First-principles data

monoclinic Al2Ba2Te5 (C2/c) by DFT (r2SCAN) -> atomic volume 38.3 Å^3/atom
orthorhombic Ag2Ca6Pd (Immm) by DFT (r2SCAN) -> atomic volume 30.0 Å^3/atom
triclinic Ga3MnO6 (P-1) by DFT (r2SCAN) -> atomic volume 10.7 Å^3/atom
Sr5Zn3 (I4/mcm) by DFT (r2SCAN) -> atomic volume 36.0 Å^3/atom
YCuOS (P21) by DFT (r2SCAN) -> atomic volume 20.4 Å^3/atom
high-temperature cubic Ni3Sn by LAK -> atomic volume 13.2 Å^3/atom [measured: volume = 13.37 Å³/atom (diffraction)]
Cs2CaThS4 (P2/m) by r²SCAN+rVV10 -> atomic volume 30.6 Å^3/atom
tetragonal AuNi (P4/nmm) by hybrid DFT (HSE06) (remark: doubtful: the cell isn't fully relaxed) -> atomic volume 14.9 Å^3/atom